Simulation summary

formula & symmetry & case & functional & remark & result & experiment \\
\hline
monoclinic Cu2GeS3 & Cc & -1.5% biaxial strain in the (001) plane & r2SCAN+D3(BJ)-ATM & - & theoretical direct band gap 0.520 eV & unstrained Cu2GeS3 (Cc): band gap = 1.59 eV (exciton photoluminescence) \\
rubidium iron sulfide RbFe$_2$S$_3$ & Cmcm & - & r2SCAN with spin–orbit coupling & - & iron orbital moment m$_{orb}$ for the [0.02 1 0] spin direction 0.032 Bohr magnetons; orbital contribution to the Fe magnetic moment with spins oriented along the c axis 0.038 Bohr magnetons & - \\
VSiO$_9$P$_2$ & P4/ncc & - & r2SCAN+U & - & modulus of elasticity in shear 48.0 GPa; elastic modulus (E) 99.4 GPa; Poisson ratio 0.04; ρ 3.04 g/cm^3; bulk modulus B 34.7 GPa; A^U 0.48 & - \\
CoFeS4 & P2/m & - & HSE06 hybrid DFT & - & theoretical band gap in one spin channel 2.45 eV & - \\
RuTeSe & P2$_1$3 & at 600 K & r2SCAN meta-GGA & - & cubic anharmonicity of the forces at classical thermal amplitudes as a percentage of the harmonic term 16; four-phonon share of heat-carrying phonon scattering in per cent 7; percentage contribution of tunneling to thermal conductivity 3 & - \\
nickel zinc antimonide Ni$_{12}$ZnSb$_3$ & P4/mmm & - & HSEsol & - & elastic constant C$_{33}$ 287.0 GPa; elastic constant C$_{44}$ 111.5 GPa; Poisson's ratio (Voigt–Reuss–Hill average) 0.308 & - \\
barium lanthanum copper sulfide BaLaCuS$_3$ & Pnma & - & r2SCAN meta-GGA & - & n(Ba 5p) per atom summed over filled states 6.0; centroid of the occupied Ba 5p PDOS (E$_{VBM}$ = 0) -12.72 eV; n(La 5d) per atom summed over filled states 1.8; n(La 4f) per atom summed over filled states 0.2; centroid of the occupied La 4f PDOS (E$_{VBM}$ = 0) -1.77 eV; n(Cu 3d) per atom summed over filled states 9.8 & - \\
ordered Ba$_{0.5}$Sr$_{0.5}$Te$_{0.5}$S$_{0.5}$ & R3m & - & r2SCAN and r2SCAN+rVV10 & signs depend on the cell's orientation & electro-optic coefficient r$_{51}$ 0.49 pm/V; electro-optic coefficient r$_{13}$ 0.44 pm/V; electro-optic coefficient r$_{22}$ -0.26 pm/V; electro-optic coefficient r$_{33}$ 0.11 pm/V & - \\
MgVSn4 & I4/mcm & - & r2SCAN meta-GGA & - & formation enthalpy -0.02 eV/atom & - \\
Cs2IrBr2F4 & I4/mmm & - & HSE06 hybrid DFT & - & theoretical minimum direct band gap 1.87 eV & - \\
lithium thallium calcium fluoride LiTlCaF$_6$ & P4$_2$nm & - & r2SCAN meta-GGA & - & ⟨q$_{Bader}$⟩(Li) 0.93 e; ⟨q$_{Bader}$⟩(Tl) 1.94 e; ⟨q$_{Bader}$⟩(Ca) 1.69 e; ⟨q$_{Bader}$⟩(F) -0.76 e & - \\
YPtAg intermetallic & Cmcm & (010) surface plane, 14.3 Å film & BEEF-vdW & - & electron work function 2.92 eV & - \\